DFT results

Li4TaNb3O12 (space group R3)
functional: DFT-r2SCAN
calculated Eg (with SOC): 3.95 eV
expt.: LiNb0.75Ta0.25O3 (alloy, R3c): band gap 4.1 eV (diffuse reflectance)

TaPdB (space group Cmcm)
functional: DFT-r2SCAN
calculated Eg (with SOC): 0.00 eV